Calculated properties

r²SCAN predicts that PaN (protactinium nitride) (Fm-3m, cubic) has a mean Pa Bader volume of 18.5 Å^3 and a mean N Bader volume of 11.7 Å^3.
r²SCAN predicts that α-Ti2Se has a ρλ along the worst axis of 51.5 ×10⁻¹⁶ Ω m².
Experimentally, Sn (I4/mmm) has a volume of 29.51 Å³/atom (diffraction). r²SCAN predicts that bct tin (I4/mmm, tetragonal) has a volume of 27 Å3/atom.
r²SCAN shifted to the HSE06 gap+SOC predicts that BiTaO4 (bismuth tantalate) (C2/c, monoclinic) has a n(589 nm) at 21° from c of 2.06, a refractive index for 589 nm light polarised parallel to the b-axis of 2.46 and an index of refraction at 44° to the a-axis for a wavelength of 589 nm of 2.47.